r2SCAN shifted to the HSE06 gap+SOC run on BaBi6O4(AsO4)4 in P-1 finished: onset of direct absorption at 1 per μm = 4.22 eV, calculated onset above band gap = 0.03 eV, onset of direct absorption at 10 per μm = 4.44 eV, direct absorption at 589 nm = 0.00 per μm, efficiency of an ideal solar cell 0.5 μm thick by direct absorption = 0.0 %
DFT-r2SCAN run on SrCu(SO4)2 in P-1 finished: elastic constant (C44) = 30.0 GPa, elastic constant (C55) = 39.4 GPa, elastic constant (C66) = 40.0 GPa, elastic constant (C14) = -12.2 GPa, elastic constant (C15) = -2.6 GPa, elastic constant (C16) = 6.8 GPa
r2SCAN+rVV10 run on Na3CeSn2Se6 in C2/m finished: magnetic moment = 0.00 μB/atom
PBE0 run on hausmannite (manganomanganic oxide) (remark: in its own antiferromagnetic order) finished: magnetic moment = 0.00 μB/atom [expt.: saturation moment per atom 0.264 μB (body-centred tetragonal)]
r2SCAN+U run on Fe2(PO4)3 in R-3c finished: site moments (Fe) = 4.07 μB
DFT-r2SCAN run on RuPdSi in P4/nmm finished: lattice constant a = 3.912 Å, density = 8.823 g/cm³, mean distance to the nearest neighbour = 2.329 Å, mean distance from Ru to its 8 nearest neighbours = 2.567 Å
r2SCAN shifted to the HSE06 gap+SOC run on KAgBiCl5 in C2/c finished: refractive index at 589 nm (at 15° from c) = 2.00, refractive index at 589 nm (at 32° from a) = 2.07, refractive index at 589 nm (along b) = 2.08
DFT-r2SCAN run on GdAl2Ge2 in P-3m1 (remark: the magnetic order is undecided) finished: largest atomic moment = 7.09 μB, magnetisation = 0.80 T, size of the spin polarisation at Fermi level = 7 %, lead of parallel spins over the best other order = 1 meV per magnetic atom
DFT-r2SCAN run on RhInSn3 in C2/m finished: permittivity at 633 nm (ε1) = -6.1, permittivity at 633 nm (ε2) = 37
optB88-vdW run on hexachlorobenzene (perchlorobenzene) finished: electron effective mass = 0.80 m_e
DFT-r2SCAN run on Rb2AgEuF6 in P-1 finished: energy above hull = 52 meV/atom, cohesive energy = 4.16 eV/atom, density = 4.80 g/cm³
DFT-r2SCAN run on SrCuAs in I41md finished: formation energy = -0.90 eV/atom
DFT-r2SCAN run on SrCu2F8 in I422 finished: electrons per atom (filled shells, Cu 3d) = 8.8, band centre from the valence band top (filled shells, Cu 3d) = -2.07 eV, electrons per atom (filled shells, F 2p) = 5.6, band centre from the valence band top (filled shells, F 2p) = -2.02 eV
DFT-r2SCAN run on CuMn2GeS4 in I-42m finished: colour CIELAB (L*) = 55, colour CIELAB (a*) = 6, colour CIELAB (b*) = -5, colour CIELAB (C*) = 8
DFT-r2SCAN run on uranium oxide selenide (UOSe) in P4/nmm, (103) surface, Se termination above U finished: work function = 4.60 eV
DFT-r2SCAN run on cadmium on top of aluminum antimonide (001) finished: interface energy = 0.48 J/m²
DFT-HSE06 run on La2MoO6 in P-1 finished: calculated least direct gap = 2.12 eV, calculated band gap with spin-orbit coupling = 2.10 eV [expt.: La2MoO6 (I-42m): band gap 3.65 eV (powder, absorption edge from reflection spectrum)]
r2SCAN+rVV10 run on K3YAs2S8 in C2/c finished: field gradient Vzz (Y) = -5.60 ×10²¹ V/m², field gradient's asymmetry (Y) = 0.49, field gradient Vzz (As) = -4.04 ×10²¹ V/m², field gradient's asymmetry (As) = 0.11, quadrupole coupling size (As) = 30.4 MHz, highest NQR line (As) = 15.2 MHz
DFT-r2SCAN run on SrPt3Ge2 in P6/mmm finished: states at Fermi level with spin-orbit coupling = 0.65 per eV per atom
r2SCAN+rVV10 run on CoNiW2P4 in P-3m1 finished: calculated band gap = 0.00 eV
r2SCAN+rVV10 run on rock-salt thallium monoiodide finished: volume = 42.0 Å³/atom [expt.: TlI (Pm-3m): volume 36.99 Å³/atom (diffraction)]
DFT (LDA) run on Sc3AlAs4S16 in I-4 (remark: doubtful: the cell and its end members may not have kept one structure) finished: energy of mixing from ScAsS4 and AlAsS4 in the I-4 structure = 13.56 meV/atom
r2SCAN+rVV10 with HSE06 band edges run on C14H14N12O6Zn in P-1, F_O, Wyckoff 2i, x = 0.31, y = 0.17, z = 0.0, at equilibrium with the decomposition phases (remark: further charges may be stable) finished: formation energy with Fermi level at valence band top (charge +1) = -1.25 eV
DFT-r2SCAN run on Co5IrNi3 in P31m finished: calculated band gap = 0.00 eV